Calculated properties

| compound | symmetry | system | lab value | functional | remark | result |
|---|---|---|---|---|---|---|
| Ca5Bi3F | I4/mcm | point defect Te_Bi, Wyckoff site 8h, x = 0.34, y = 0.84, z = 0, growth conditions giving the lowest defect formation energy | - | r2SCAN+rVV10 with HSE06 band edges | - | formation energy with the Fermi level at midgap 0.16 eV |
| LuPd3 | Pm-3m | - | a = 4.036 Å (diffraction) | revPBE | - | a-axis length 4.119 angstrom |
| NH4Fe(HPO3)2 | P63mc | - | - | r2SCAN+U+rVV10 | - | me* (DOS) 12 m_e; CB effective density of states at 300 K 1e+21 cm^-3; spacing of the two lowest conduction bands in the spin channel of the CBM 0.00 eV; effective mass of holes 2.1 m_e; DOS effective mass m*_DOS (holes) 4.0 m_e; effective valence band density of states (300 K) 2e+20 cm^-3 |
| SiSrCaON glass (25.9 at.% Si, 14.5 at.% Sr, 3.5 at.% Ca, 28.6 at.% O and 27.5 at.% N) | - | - | - | r2SCAN+rVV10 | a learned potential made the glass | ρ 3.48 g cm⁻³ |
| C22H17N | C2 | - | - | r2SCAN+rVV10 | - | linear pressure coefficient of Eg -64.2 meV/GPa; theoretical hydrostatic deformation potential of the gap (dE_g/dlnV) 0.78 eV; theoretical direct-gap volume deformation potential aV 0.66 eV; bulk modulus B 12.1 GPa |
| Pt3SnO8 | R-3m | - | - | HSE06 | - | theoretical bandgap energy 3.7 eV |
| MgGe(BO3)2 | R-3 | - | - | r2SCAN shifted to the HSE06 gap | - | direct absorption edge (α = 1 μm⁻¹) 6.75 eV; theoretical absorption edge offset above Eg 0.15 eV; direct absorption edge (α = 10 μm⁻¹) 7.79 eV; direct optical absorption coefficient α at λ = 589 nm 0.00 per μm; limiting efficiency of a 0.5-micrometre-thick solar cell based on the direct absorption spectrum 0.0 % |
| Sc3CoPt2 | P4/mmm | - | - | SCAN | - | net magnetic moment μ 0.2 μB per atom |
| film of BeHf on amorphous HfO2 | - | - | - | r2SCAN | a learned potential made the glass; this method failed a lab check: effective work function on HfO₂ | effective work function 3.513 eV |
| Mg3MoN4 | P1 | (101) surface | - | r2SCAN | may be polar | surface energy 1.3 J m⁻² |
| La4N2Te2S | C2/m | - | - | r2SCAN+rVV10 | - | energy above hull (E_hull) 0.0 meV atom⁻¹; cohesive energy 5.89 eV atom⁻¹; mass density 6.08 g cm⁻³; E_form (SOC) -2.043 eV atom⁻¹ |
| Ti4Co7Si6 | Im-3m | - | - | r2SCAN | - | E_f -0.7 eV atom⁻¹ |